First-principles data

Calculations on Dy1 Se1 (#225) with r2SCAN yield an interband ε2 at 0.5 eV of 4.1, an interband ε2 at 0.75 eV of 2.1, an interband ε2 at 1 eV of 2.0, an interband ε2 at 1.25 eV of 1.8, an interband ε2 at 1.5 eV of 1.7 and an interband ε2 at 2 eV of 1.4. With r²SCAN shifted to the HSE06 gap, we obtain for Cr2 O8 Sc1 Tl1 (#164) an energy at which direct absorption first reaches 1 per micrometre of 3.91 eV, a calculated absorption onset relative to the band gap of 0.20 eV, an energy at which direct absorption first reaches 10 per micrometre of 4.00 eV, an α at 589 nm (direct transitions only) of 0.00 per μm and a photovoltaic efficiency limit of a 0.5 μm film from direct optical transitions of 0.1 %. Calculations on Ag1 F11 Pd2 (#72) with r²SCAN+rVV10 shifted to the HSE06 gap yield a refractive index na at 589 nm of 1.96, a RI at 589 nm (along b) of 1.72 and a refractive index n in the crystallographic c direction at λ = 589 nm of 0.30. With HSE06, we obtain for the Mo 3d5/2 core level of ZrMo2O8 (C2/m) a binding energy relative to the valence band maximum of 228.33 eV. With HSE06, we obtain for Cu1 Lu3 O6 (#2) an enthalpy of formation of -2.8 eV/atom. With HISS, we obtain for Ga6 In1 Sb7 (#146) an average electron effective mass of 0.04 m_e. With WC, we obtain for Bi2 C2 Ga1 In1 O2 (#156) (remark: doubtful: it includes the strain energy of another functional's geometry) an enthalpy of formation of 0.1 eV/atom. With HSE06, we obtain for Ba2BiTaO6 (R-3) (at 2 GPa) a threshold energy for strong absorption (10 per micrometer) of 4.266 eV, a spectral reflectance at 589 nm of 13.81 %, a refractive index at a wavelength of 589 nm of 2.183, an extinction coefficient at 589 nm of 0.000, a refractive index at a wavelength of 193 nm of 2.690 and an extinction coefficient at 193 nm of 1.007. Calculations on Ba2ZnTeO6 (Fm-3m) with HSE06 yield a calculated band gap of 2.6 eV. In experiments on Ba2ZnTeO6 (12-layer polytype, R-3m), the band gap is 3.52 eV (powder, UV-visible absorption). Calculations on Rb₂Se(111) (Fm3̄m)/SrN₂O₆(111) (Pa3̄) with r²SCAN+rVV10 yield a W_sep of 0.173 J m⁻², a smallest cross-interface atomic separation of 3.01 Å and an interface dipole potential step ΔV of -1.95 eV. Calculations on Rb8 Sb2 Se1 (#71) with r²SCAN+rVV10 yield a shortest Rb–Se bond length of 3.40 Å, a shortest Rb–Rb distance of 3.61 Å and a shortest Rb–Sb bond length of 3.72 Å. Calculations on R-3 ZnTiO3(0001) on R-3 MgTiO3(0001) with r²SCAN+rVV10 yield a W_sep of 2.38 J m⁻², a smallest cross-interface atomic separation of 2.16 Å and an interface dipole potential step ΔV of 0.557 eV. Calculations on C54 RuAl₂ (at 2 GPa) with PBEsol yield a bulk modulus B of 189 GPa. Calculations on N4 Nb1 Ti3 (#47) with PBEsol yield a density of states within about 0.2 eV of the Fermi energy of 0.397 states/eV per atom, a Voigt–Reuss–Hill shear modulus of 199.0 GPa, a Young's modulus E in the Hill approximation of 491.5 GPa, a Poisson's ratio (Voigt–Reuss–Hill average) of 0.235, an aggregate compressional wave velocity VP of 9.540 km s⁻¹ and a shear sound speed (polycrystalline) of 5.614 km s⁻¹. Calculations on Al1 B2 Sc2 (#65) with r2SCAN yield a ρλ along the worst axis of 28.0 ×10⁻¹⁶ Ω m². Calculations on Al5 As2 N2 P1 (#160) (R3m order with 20% unlike pairs) with MACE-MPA-0 (machine-learned potential) yield an atomic volume of 17 Å³ per atom. With HSE06 + SOC, we obtain for C4 Os1 Sc3 (#12) an intrinsic Seebeck coefficient at 300 K of 12 uV/K, an intrinsic Seebeck coefficient at 600 K of 24 uV/K and an intrinsic Seebeck coefficient at 900 K of 30 uV/K. With r2SCAN, we obtain for Ag5 La6 Pt1 (#65) a free-carrier plasma frequency of 3.80 eV, a Fermi-surface rms average of vF of 4.42 ×10⁵ m/s, a figure of merit ρ0λ of 15.9 ×10⁻¹⁶ Ω m², a minimum plasma frequency of 3.36 eV, a maximum plasma frequency of 4.18 eV and a product of bulk resistivity and mean free path (ρ0λ) along the optimal axis of 13.1 ×10⁻¹⁶ Ω m². With r²SCAN with HSE06 band edges, we obtain for a missing Ag atom in Ag3 B1 O3 (#167) (in equilibrium with the phases into which the crystal would decompose) (remark: further charges may be stable) a formation energy for EF in the middle of the band gap of 0.89 eV. With r2SCAN, we obtain for Ba1 Ga1 Y1 (#129) a shortest Y–Ga bond length of 2.99 Å and a shortest Ba–Ga bond length of 3.32 Å. Calculations on F8 In2 Mo1 Na1 (#12) with r²SCAN+U shifted to the HSE06 gap yield a zero-frequency electronic refractive index of 1.65, an ε_inf of 2.71, a refractive index at a wavelength of 589 nm of 1.69, a long-wavelength birefringence of 0.140, an optical birefringence at 589 nm of 0.192 and a V-number of 18. With r2SCAN, we obtain for Fe1 Mg1 Pd2 (#123) an ε1 at 633 nm of -11 and an imaginary relative permittivity (2nk) at 633 nm of 22. With HSE06 + SOC, we obtain for conduction-band electrons in Ge2 In2 O7 (#227) a S at carrier concentration 1e+18 cm⁻³ and T = 900 K of -454 uV/K, a S at carrier concentration 1e+19 cm⁻³ and T = 900 K of -260 uV/K and a S at carrier concentration 1e+20 cm⁻³ and T = 900 K of -99 uV/K. With r2SCAN, we obtain for Ca8Mg2Sn (Immm) a number of electrons in occupied 5s states per Sn atom of 1.8, a Sn 5s-band center vs. EF (occupied states) of -7.17 eV, a number of electrons in occupied 5p states per Sn atom of 4.5 and a Sn 5p-band center vs. EF (occupied states) of -1.78 eV. With r²SCAN+rVV10, we obtain for C₁₂H₄₄Cl₁₂In₂N₆O₄ (#2) an energy above the ground-state hull of 84 meV/atom, an atomization energy per atom of 3.80 eV/atom and a ρ_calc of 1.91 g cm⁻³. With r²SCAN+rVV10, we obtain for As1 Ba1 Pt1 (#109) a Ba 5d PDOS at EF (states/eV/Ba atom) of 0.26, a Pt 5d PDOS at EF (states/eV/Pt atom) of 0.43, an As 4s PDOS at EF (states/eV/As atom) of 0.018 and an As 4p PDOS at EF (states/eV/As atom) of 0.67. With r2SCAN, we obtain for Ag3 Br2 F6 Ga1 (#12) a calculated band gap of 0.0 eV. With r²SCAN+rVV10, we obtain for Cd(0001) on Si3N4(0001) (β-silicon nitride structure) a metal–substrate distance of 2.50 Å. With r2SCAN, we obtain for Mg4 S5 Zn1 (#87) (remark: doubtful) a directional harmonic mean hole mass ⟨1/mh*⟩⁻¹ of 0.743 m_e. With r2SCAN, we obtain for Eu3 P4 Pd2 (#12) a mean Eu Bader volume of 18.7 Å³, a mean Pd Bader volume of 20.9 Å³ and a mean P Bader volume of 21.1 Å³. With MACE-MPA-0 (machine-learned potential), we obtain for Bi1 Cs4 Li2 P1 (#38) an enthalpy of formation of -0.4 eV/atom. With r²SCAN+rVV10 shifted to the HSE06 gap, we obtain for LaAu₃(CN)₆·3H₂O (#193) a zero-frequency electronic refractive index of 2.04, an ε_inf of 4.16, a refractive index at a wavelength of 589 nm of 2.28, a long-wavelength birefringence of 0.038, an optical birefringence at 589 nm of 0.223 and an energy at which direct absorption first reaches 1 per micrometre of 2.35 eV.